Computed values

With DFT-r2SCAN, we obtain for SmCuPb in P63mc an ε2 at 3 eV excluding the intraband (Drude) term of 13 and an ε2 at 5 eV excluding the intraband (Drude) term of 9.1.
With DFT-r2SCAN, we obtain for Ba2NiTaO6 in No. 225 a volumetric mass density of 7.82 g/cm³ and an E_coh per atom of 6.09 eV atom⁻¹.
With r²SCAN+D3(BJ), we obtain for 1T-ZrTe2 (shear strain of +3.6% between the [11-20] and [1-100] directions) a theoretical energy band gap of 0.0 eV.
Calculations on Ba2Au2Bi in No. 71 with r²SCAN+rVV10 (remark: metallic, and in good metals electrons carry most of the heat) yield a bulk modulus divided by modulus of rigidity of 2.47, a longitudinal sound velocity of 2.70 km/s, a S-wave velocity VS of 1.38 km/s, a Debye sound velocity vD of 1.55 km/s, a Debye characteristic temperature of 147 K and a minimum lattice thermal conductivity κ_min of 0.31 W m⁻¹ K⁻¹.
Calculations on NiTeMoO6 in P21212 with TASK (remark: not the ground state) yield a largest local spin magnetic moment μ_spin of 1.714 Bohr magnetons.
Calculations on Ni4IrPt3 in C2/m with DFT-r2SCAN yield an E_f of -0.1 eV atom⁻¹.
With DFT-r2SCAN, we obtain for a (100)-oriented Hf2CuGa2 surface in No. 127 (6.3 Å thick film) a specific surface energy of 2.1 J m-2.
Calculations on Ba4Pd2Si21 in Ama2 with DFT-r2SCAN yield a Ba 5d partial density of states at the Fermi level per eV per Ba atom of 0.26, a Pd 4d partial density of states at the Fermi level per eV per Pd atom of 0.19 and a Si 3p partial density of states at the Fermi level per eV per Si atom of 0.15.
Calculations on K3CeAc3O8 in No. 166 with r²SCAN + spin-orbit coupling yield a VB spin splitting of 0.00 meV, a spin-splitting parameter α of the valence band of 0.00 eV Å, a spin splitting of the conduction band of 0.00 meV and a linear spin-splitting coefficient of the conduction band of 0.00 eV Å.
With r²SCAN+rVV10 shifted to the HSE06 gap, we obtain for PaI4 in No. 15 an index of refraction at 589 nm along a principal axis tilted 40° from a of 2.04, a refractive index along the b axis at 589 nm of 2.10 and an index of refraction at 589 nm for light polarized 41° from the c-axis of 2.11.
Calculations on PdAu6In in Amm2 with DFT-r2SCAN yield a volume of 18 Å3/atom.
Calculations on TaW2Mo5 in No. 139 with DFT-r2SCAN yield an intraband plasma frequency of 7.48 eV, a Fermi velocity vF (rms) of 8.83 ×10⁵ m/s and a λ × ρ0 of 8.11 ×10⁻¹⁶ Ω m².
With DFT-r2SCAN, we obtain for CaPt3O6 in No. 65 a ΔE(VB1–VB2) of 0.56 eV.
Calculations on 2-MnP4 in P-1 with DFT-r2SCAN yield a C45 of 8.6 GPa, a C46 of -14.9 GPa and a C56 of -27.9 GPa.
With DFT-HSE06, we obtain for Cu3Sn in No. 221 an electronic density of states near the Fermi level (within about 0.2 eV) of 0.225 states/eV per atom and a ⟨vF⟩ of 13.51 10⁵ m/s.
Calculations on Ti2Rh in I4/mmm with DFT-r2SCAN yield a ρ(300 K) of 10 micro-ohm cm.
With PBE0, we obtain for orthorhombic SiS2 an E_f of -0.8 eV atom⁻¹. Experimentally, it has a formation enthalpy of -250 kJ/mol (298 K, thermochemical tables).
With DFT-r2SCAN, we obtain for CuAu2In4 in No. 166 (remark: without LO-TO splitting) an ω_max(Γ) of 211 1/cm.
With DFT-r2SCAN, we obtain for YMgRh2 in No. 225 a Re(ε) at 633 nm of -5.0 and an ε″(633 nm) of 17.
With DFT-r2SCAN, we obtain for the 121Sb Mössbauer spectrum of Ca2La3Sb3O14 in No. 166 a Sb Mössbauer shift δ (w.r.t. InSb) of 7.94 mm/s, a Sb quadrupole coupling constant of 6.54 mm/s, an electric field gradient Vzz at Sb of -14.9 ×10²¹ V/m² and an electric field gradient asymmetry η at the antimony nucleus of 0.08.
With r²SCAN+rVV10, we obtain for FrCuAu2S2 in C2/m a hull distance of 8 meV/atom, a volumetric mass density of 7.35 g/cm³ and a ΔEf with SOC of -0.521 eV atom⁻¹.
Calculations on Cs3KSb2O5 in Cm with r²SCAN+rVV10 yield a theoretical energy band gap of 2.7 eV.
With HSE06@PBE, we obtain for RbTe in No. 55 (+2.4% axial strain in the [100] direction) a theoretical energy band gap of 1.6 eV.
With DFT-r2SCAN, we obtain for MnAlSi in No. 62 an electron effective mass along c of 1.1 m_0, an electron effective mass me* along the b direction of 1.1 m_0 and a conduction-band effective mass along a of 2.5 m_0.
Calculations on K2TlAl3F12 in No. 166 with DFT-r2SCAN yield a ΔE(VB1–VB2) of 1.96 eV.
Calculations on WMnP in No. 62 with DFT-r2SCAN yield a resistivity–mean free path product along the worst axis of 29.7 ×10⁻¹⁶ Ω m².
With r²SCAN+rVV10, we obtain for CsCu2TaSe4 in No. 40 a VBM-referenced center of mass of the occupied Se 4p partial DOS of -2.87 eV.
With DFT-HSE06, we obtain for Ca vacancy in CaF2 in Fm-3m (remark: the host may rearrange around v_Ca(0)) an acceptor ionization energy (0/-1) of 1.64 eV and a (0/-1) acceptor level below the conduction band of 7.81 eV.
Calculations on Hg4SSe2Te in No. 160 with DFT-r2SCAN yield a lowest zone-center optical phonon frequency (negative if imaginary) of 15.49 1/cm.
Calculations on CaGe3Te4 in No. 6 with MACE-MPA-0 (machine-learned potential) yield a lowest zone-center optical phonon frequency (negative if imaginary) of 27.44 1/cm.
With rVV10, we obtain for Mo2ReS5Te in No. 8 a volume of 20 Å3/atom.
With r²SCAN+rVV10, we obtain for bilayer Na2Sn(OH)6 (remark: this method failed a lab check: normal stiffness) an interlayer normal stiffness of 124.8 GPa/nm.